Calculated properties

- TaP in I41md: PET-OMAD-S (machine-learned potential) (remark: without LO-TO splitting) maximum zone-center phonon frequency (no LO-TO splitting) 395 cm-1; vs expt.: highest zone-centre phonon 410.9 cm⁻¹ (non-centrosymmetric body-centred tetragonal (NbAs type), single crystal, 300 K, polarized micro-Raman)
- LiCaSb in F-43m: HSE formation energy from the elements -0.89 eV/atom
- α-Sn in Fd-3m, +1.6% biaxial strain in the (110) plane, other dimensions held: GGA-PBEsol density of states N(E) averaged over approximately E_F ± 0.2 eV 0.087 states/eV per atom, strain energy 4.643 meV/atom, average of the two in-plane principal stresses (tension taken as positive) 1.447 GPa
- AlGa2 in Fm-3m: r²SCAN C11 65.62 GPa, C12 58.33 GPa, C44 -0.75 GPa, direction-averaged Drude plasma frequency 9.358 eV, product of resistivity and electron mean free path, averaged over directions 8.004 10⁻¹⁶ Ω m²
- HfNbS4 in P2/m, 2D form, thickness 1 layer: PBE+D3(BJ) cleavage energy 0.50 J/m²
- Ni3HgGaS2 in R-3m: r²SCAN calculated band gap 0.00 eV
- Ba2CaAl3Ge3 in P-31m: r²SCAN average volume per atom 26.7 Å³ per atom
- GaN, sheared by +1.5% between the [1-100] and [0001] axes: GGA-PBEsol (remark: without LO-TO splitting) maximum zone-center phonon frequency (no LO-TO splitting) 677 cm-1; vs expt.: unstrained GaN (P63mc): highest zone-centre phonon 692 cm⁻¹ (300 K, inelastic x-ray scattering)
- ZnNH in Cc: r²SCAN average volume per atom 10.4 Å³ per atom
- Li2CrO3 in Fddd: r2SCAN+U D_calc 3.78 g/cc, ΔE vs. competing phases 17 meV/atom
- Li2CN2 in I4/mmm, -3% biaxial strain in the (001) plane: PET-MAD-S 1.6 (machine-learned potential) strain energy 4.670 meV/atom, average of the two in-plane principal stresses (tension taken as positive) -2.246 GPa
- ilmenite-type NiMnO3, start: HSE06: spin-polarised G0W0 from HSE06 (with PBE+U's spin-orbit coupling added) QP band gap E_g (G0W0/HSE06, with SOC) 3.49 eV, exchange splitting of the conduction band minimum from G0W0 on top of HSE06 including spin-orbit coupling 0.22 eV, energy of the lowest unoccupied d state above the CBM (G0W0 on HSE06, with SOC) 0.00 eV